Simulation summary

Calculations on NaPTeO5 (P-1, no. 2) with r2SCAN yield an electron Frohlich coupling of 3.84, an electron polaron binding of 267 meV, an electron polaron mass of 3.6 m_e, a hole Frohlich coupling of 4.86, a hole polaron binding of 326 meV and a mean longitudinal polar phonon of 66 meV. With r2SCAN+rVV10, we obtain for AlFrPo2 (C2/c, no. 15) an electron mass (normal to the ab plane) of 0.31 m_e, an electron mass (along a) of 0.42 m_e and an electron mass (along b) of 0.86 m_e. Calculations on the W-Ir-Pt compound W2IrPt (Pmm2, no. 25) with r2SCAN yield a wavelength (dip in reflectance) of 650 nm and a reflectance (dip in reflectance) of 50 %. Calculations on Y8Ge3Se3S (R-3m, no. 166) with r2SCAN+rVV10 (remark: metallic, and in good metals electrons carry most of the heat) yield a bulk over shear modulus of 1.50, a longitudinal sound speed of 5.12 km/s, a transverse sound speed of 3.04 km/s, a mean sound speed of 3.37 km/s, a Debye temperature of 341 K and a minimum lattice thermal conductivity of 0.72 W/(m K). Calculations on demicheleite-(Cl) (BiSCl) (Pnma, no. 62) with r2SCAN+D4 yield a volume of 26 Å³ per atom. Measurements on it find a volume of 25.79 Å³/atom (diffraction). With r2SCAN, we obtain for Ca4LaO(BO3)3 (Cm) an elastic constant (C46) of 6.6 GPa. Calculations on Hf3ZrN4 (Pm-3m) with r2SCAN yield a bulk modulus of 278 GPa. With r2SCAN, we obtain for beryllium phosphide (BeP2) (P41212, no. 92) a formation energy of -0.4 eV per atom. Calculations on barium strontium hafnium oxide (BaSrHf2O6) (Imm2, no. 44) with HSE06 yield a calculated band gap of 5.5 eV. With r2SCAN, we obtain for SrEu4Mg (P4/mmm) (remark: doubtful: the average over energy may be far from the value at the Fermi level itself, and can even change the other way) a density of states within about 0.2 eV of the Fermi level of 1.404 states/eV per atom and a spin polarisation near the Fermi level of 44.90 %. Calculations on ruthenium iridium oxide (RuIrO5) (P42/mnm, no. 136) with r2SCAN+rVV10 yield a formation energy of -0.9 eV per atom. With PET-MAD-S 1.6 (machine-learned potential), we obtain for Hg4Te2SSe (Cm, no. 8) (remark: without LO-TO splitting) a highest zone-center phonon frequency of 219 cm⁻¹. Calculations on a Ca-site vacancy in rhombohedral alite (Ca3SiO5) (Wyckoff position 9b at (0.17, 0.83, 0.78)) with r2SCAN with HSE06 band edges (remark: The perfect crystal gains by a distortion that a defect or a carrier set off in another calculation, so it is probably unstable at 0 K, and these numbers are for the undistorted form) yield a zero phonon line (electron capture at charge -1) of 3.36 eV, a relaxation energy (electron capture at charge -1) of 1.32 eV, a mean phonon energy (electron capture at charge -1) of 54 meV, a lower bound on the Huang Rhys factor (electron capture at charge -1) of 24.4, a classical barrier to nonradiative capture (electron capture at charge -1) of 0.78 eV and an emission peak if radiative (electron capture at charge -1) of 2.03 eV. With r2SCAN+rVV10, we obtain for Cs3BS3 (P21/c, no. 14) a bulk over shear modulus of 2.06, a longitudinal sound speed of 2.79 km/s, a transverse sound speed of 1.52 km/s, a mean sound speed of 1.69 km/s, a Debye temperature of 158 K and a minimum lattice thermal conductivity of 0.32 W/(m K). With r2SCAN+rVV10, we obtain for N2H8K10NaZn6RhF28 (P1, no. 1) a formation energy of -2.4 eV per atom. With r2SCAN, we obtain for the Nb-W-Zn compound NbWZn4 (F-43m, no. 216) a wavelength (dip in reflectance) of 620 nm and a reflectance (dip in reflectance) of 49 %.